Computed values

Formula & Symmetry & Case & Functional & Result & measured \\
\hline
BaSi$_6$ON$_8$ & Imm2 & O-on-N antisite (O$_\text{N}$), site 4c at 0.23 0 0.44 & HSE & transition level above valence band (+1/-1) 4.68 eV; transition level below conduction band (+1/-1) 0.94 eV & - \\
SnBaS$_2$ & P2$_1$/m & - & r2SCAN with spin–orbit coupling & valence spin splitting 0.00 meV; valence spin splitting coefficient α 0.00 eV Å; conduction spin splitting 0.00 meV; conduction spin splitting coefficient α 0.00 eV Å & - \\
ordered Mg$_{0.5}$Zn$_{0.5}$S & R3m & -3% biaxial strain in the (0001) plane & r²SCAN & strain normal to the (0001) plane 2.106 % & - \\
BaLaCuO3 & Cmcm & - & r²SCAN & hole mass (along c) 1.8 m_e; hole mass (along a) 6.7 m_e; hole mass (along b) 18 m_e & - \\
Ti3Pt & Pm-3n & at 3 GPa & GGA-PBEsol & volume 15 Å³ per atom & Ti3Pt (Pm-3n) at ambient pressure: volume = 15.91 Å³/atom (diffraction) \\
Pt$_7$Pd$_2$La$_3$ & R$\bar{3}$m & - & r²SCAN & interband ε2 (3 eV) 16; interband ε2 (5 eV) 8.1 & - \\
TaZrHfS$_6$ & - & sheet, +2.4% biaxial strain in its plane & DFT-LDA & density of states within about 0.2 eV of the Fermi level 0.434 states/eV per atom & - \\
ZrMg$_6$S$_8$ & Fm$\bar{3}$m & holes & HSE06 with spin–orbit coupling & Seebeck coefficient at 600 K (doping 1e+18 per cm³) 721 μV/K; Seebeck coefficient at 600 K (doping 1e+19 per cm³) 523 μV/K; Seebeck coefficient at 600 K (doping 1e+20 per cm³) 327 μV/K; Seebeck coefficient at 600 K (doping 1e+21 per cm³) 149 μV/K & - \\